DFT results

We ran r²SCAN on Ir substituting for Rh in ScRhTe (F-43m) (1 in 8) and found that its a-axis length is 6.279 Å, its mean distance between the dopant and its 8 nearest neighbours is 2.724 Å and its relative change in volume per atom is 0.168 %.
Experimentally, TiSi (Pnma) has a = 6.55, b = 3.64, c = 4.99 Å (published cell of synthetic TiSi, on the paper's own axes) and a density of 4.24 g/cm³ (orthorhombic). We ran r²SCAN on B27 titanium monosilicide and found that its a-axis length is 6.509 Å, its b-axis length is 3.634 Å, its c lattice constant is 4.992 Å, its mass per unit volume is 4.273 g cm⁻³ and its mean nearest-neighbour distance is 2.477 Å.
We ran r²SCAN on Li substituting for Zn in PdCuZnAl (P4mm) (1 in 8) and found that its a-axis length is 2.997 Å, its c lattice constant is 5.949 Å, its mean distance between the dopant and its 14 nearest neighbours is 2.764 Å and its relative change in volume per atom is -0.232 %.
When LaCeIr2Ga6 (Amm2) (biaxially strained by +2% in the (001) plane) is calculated with r²SCAN, the a-axis length is 6.192 Å, the b-axis length is 6.195 Å, the c lattice constant is 10.30 Å, the mass per unit volume is 9.089 g cm⁻³, the mean nearest-neighbour distance is 2.599 Å and the distance from lanthanum to the closest atom in its first coordination shell is 3.244 Å.
When C22H14N2 (P21/c) (at 4.5 GPa) is calculated with r2SCAN+D3(BJ), the a-axis length is 8.681 Å, the b-axis length is 4.947 Å, the c lattice constant is 14.39 Å, the mass per unit volume is 1.742 g cm⁻³, the mean nearest-neighbour distance is 1.153 Å and the distance from nitrogen to the closest atom in its first coordination shell is 1.010 Å.
When Ni2AuCu (P4mm) is calculated with r²SCAN, the a-axis length is 2.744 Å and the c lattice constant is 6.679 Å.
We ran rev-vdW-DF2 on TaSnSSe3 (P3m1) and found that its a-axis length is 3.640 Å, its c lattice constant is 12.22 Å, its mass per unit volume is 6.732 g cm⁻³ and its mean nearest-neighbour distance is 2.624 Å.
We ran r²SCAN on Au2AgIn2Sn (P-4m2) (biaxially strained by -0.75% in the (001) plane) and found that its a-axis length is 4.608 Å, its c lattice constant is 6.520 Å, its mass per unit volume is 10.20 g cm⁻³, its mean nearest-neighbour distance is 2.821 Å, its distance from tin to the closest atom in its first coordination shell is 2.817 Å and its maximum distance from Sn to its first-shell neighbors is 2.817 Å.
As measured, Ti2GaN (P63/mmc) has a = 3 Å. We ran vdW-DF-cx on Ti2GaN (P63/mmc) and found that its a-axis length is 2.984 Å and its c lattice constant is 13.205 Å.
When YScAu2Ge2 (P3m1) (biaxially strained by -0.8% in the (0001) plane) is calculated with r²SCAN, the a-axis length is 4.339 Å, the c lattice constant is 7.209 Å, the mass per unit volume is 9.508 g cm⁻³, the mean nearest-neighbour distance is 2.688 Å, the distance from scandium to the closest atom in its first coordination shell is 2.852 Å and the maximum distance from Sc to its first-shell neighbors is 3.613 Å.
In experiments on YVO4 (I41/amd), a = 7.12, c = 6.29 Å (zircon) and the density is 4.22 g/cm³ (298 K). We ran r²SCAN on yttrium orthovanadate (YVO4) (I41/amd) and found that its a-axis length is 7.130 Å, its c lattice constant is 6.296 Å, its mass per unit volume is 4.230 g cm⁻³, its mean nearest-neighbour distance is 1.809 Å, its distance from vanadium to the closest atom in its first coordination shell is 1.711 Å and its maximum distance from V to its first-shell neighbors is 1.711 Å.
Experiment gives UN (Fm-3m) a = 4.88 Å (face-centred cubic). When rock-salt uranium nitride is calculated with PBE+D3, the a-axis length is 4.829 Å.